rhombohedral Pu₃Na₄SbS₈ in R3̄m, rhombohedral; r2SCAN; principal component of the electric field gradient at the antimony site -3.51 ×10²¹ V/m²; antimony electric field gradient (EFG) asymmetry parameter 0.00; unsigned quadrupole coupling constant (QCC) of Sb 46.1 MHz; highest pure quadrupole resonance frequency of antimony 13.8 MHz
rhombohedral Al₄InAsSb₄ in R3m, rhombohedral; r2SCAN; mean atomic volume 29.2 A^3/atom
Ni5O8 in Imm2; r2SCAN+U; modulus of elasticity in shear 54.0 GPa; Young's modulus of elasticity 145 GPa; lateral contraction ratio ν 0.34; mass per unit volume 5.34 g/cm^3; B 151 GPa; universal anisotropy index A^U 1.1
monoclinic SrAsS₃ in P2₁/c, monoclinic; r2SCAN+rVV10; ΔEf -1.11 eV per atom
triclinic C₁₉H₁₂BrN₃O₂ in P1̄, triclinic; r2SCAN+rVV10; conduction-band density-of-states effective mass 13 mₑ; Nc at room temperature 1.2e+21 cm^-3; energy separation between the two lowest conduction bands 0.06 eV; effective mass (holes) 4.5 mₑ; valence band DOS mass 6.2 mₑ; effective DOS Nv (T = 300 K) 3.9e+20 cm^-3
inverse Heusler GaCoFe₂; OFR2; mean atomic volume 11.3 A^3/atom; vs measured: GaCoFe2 (Fm-3m): volume = 11.99 Å³/atom (diffraction)
tetragonal FeHgCs₂Br₆ in I4/mmm, tetragonal; r2SCAN+U+rVV10; electron effective mass in the ab plane 0.52 mₑ; effective electron mass in the c direction 1.1 mₑ
NiRhTaO6 in P42nm; r2SCAN+U; elastic tensor component C11 254 GPa; elastic tensor component C12 178 GPa; elastic tensor component C13 154 GPa; elastic tensor component C33 371 GPa; elastic tensor component C44 102 GPa; elastic tensor component C66 190 GPa
CaGe(PO4)2 in C2/m; r2SCAN + spin-orbit coupling; valence-band spin-splitting energy 0.00 meV; VB spin-splitting coefficient α 0.00 eV Å; conduction-electron spin splitting 0.00 meV; k-linear conduction-band spin-splitting coefficient 0.00 eV Å
NbS2Cl2 in C2/m; r2SCAN+rVV10; ΔEf -1.28 eV per atom
rhombohedral Y₃C₁₂P₂ in R3̄m, rhombohedral, spin-orbit: if heavy; r2SCAN; r2SCAN electron-phonon resistivity at room temperature in the lowest-resistivity direction, including any SOC correction 12.11 micro-ohm cm; r2SCAN electrical resistivity anisotropy ratio (max/min, including any SOC correction) 2.60; r2SCAN Ziman electron-phonon resistivity at 77 K, SOC-corrected where applicable 1.83 micro-ohm cm; (1/ρ)(dρ/dT) of the phonon-limited resistivity at room temperature in r2SCAN with any SOC correction 0.447 % per K; electron Drude lifetime τD at room temperature from r2SCAN, with spin–orbit correction if any 20.1 fs; r2SCAN plasma energy including any spin-orbit correction 4.00 eV
hexagonal Sn₃Pd₃Mg₂ in P6₃/mcm, hexagonal, Cd substituting for Mg, 1 of 8 replaced; HSE06; substitutional energy 0.55 eV